DFT results

PtS2 (space group P-3m1), freestanding sheet, layer number N = 1 | PET-OMat-S+D3(BJ) (machine-learned potential) | cleaving energy: 0.60 J/m^2
D023 ZrAl3 (space group I4/mmm), Ta substituting for Zr, 25% Ta | SCAN | electronic density of states near the Fermi level (within about 0.4 eV): 0.262 states/eV per atom
Li2Au3Sn (space group P-3m1) | anisotropic Eliashberg theory in r²SCAN | superconducting transition temperature from anisotropic Eliashberg theory with the r2SCAN functional: 1.6 K
face-centered cubic Pd, [001] axis strained uniaxially by +1.2% | DFT (LDA) | volume: 14.1 Å^3/atom [measured: unstrained Pd (Fm-3m): volume = 14.71 Å³/atom (diffraction)]
Rb2Sb4S7 (space group P21/c) | r²SCAN+rVV10 | crystallographic density Dx: 4.00 g cm⁻³ | energy relative to the most stable decomposition products: 6 meV atom⁻¹ | E_coh: 3.31 eV per atom
Mg2FeO3 (space group C2/m) | r²SCAN+U | crystallographic density Dx: 4.39 g cm⁻³ | energy relative to the most stable decomposition products: 14 meV atom⁻¹
Yb2CH2 (space group P-3m1) | PBEsol with Hubbard-I f levels | theoretical Hubbard-I band gap, where it vanishes or is determined by a 4f level: 0.0 eV
NaMgAs (space group Pnma) | a calculation of effective masses (r²SCAN on HSE06's structure, without spin-orbit coupling) | hole effective mass in the lightest direction: 0.52 m_0 | mh* along the heaviest direction: 1.73 m_0 | energy separation between the highest and second-highest valence bands at the VBM k-point: 0.17 eV | minimum energy separation to the next conduction band for states near the CBM: 0.80 eV | closest approach in energy of the top valence band to the next lower band around the VBM: 0.00 eV | average effective mass of the heavier carrier (r2SCAN): 0.94 m_0
Cs2NaOsO6 (space group Fmm2) | DFT-r2SCAN | formation enthalpy: -1.41 eV per atom
RbCl3 (space group Pnnm) | G0W0 from r²SCAN (with r²SCAN's spin-orbit coupling added) | theoretical lowest direct G₀W₀ quasiparticle gap including SOC: 5.77 eV | theoretical minimum direct gap minus fundamental gap from G0W0 with spin-orbit coupling: 0.18 eV
Au3ScCl6 (space group C2/m) | r²SCAN+rVV10 | formation enthalpy: -1.14 eV per atom
Sc3IrC4 (space group Immm) | DFT-r2SCAN | minimum ħω_p over polarizations: 1.61 eV | solar absorptance of a flat surface: 57 % | localised surface plasmon Q factor (−ε1/ε2) for 633 nm light: 0.00 | reflectivity at 633 nm: 37 % | luminous transmittance T_lum at a film thickness of 10 nm: 31 %